The measured ionization energy of Ta is 7.55 eV. The measured ionization energy of W is 7.86 eV.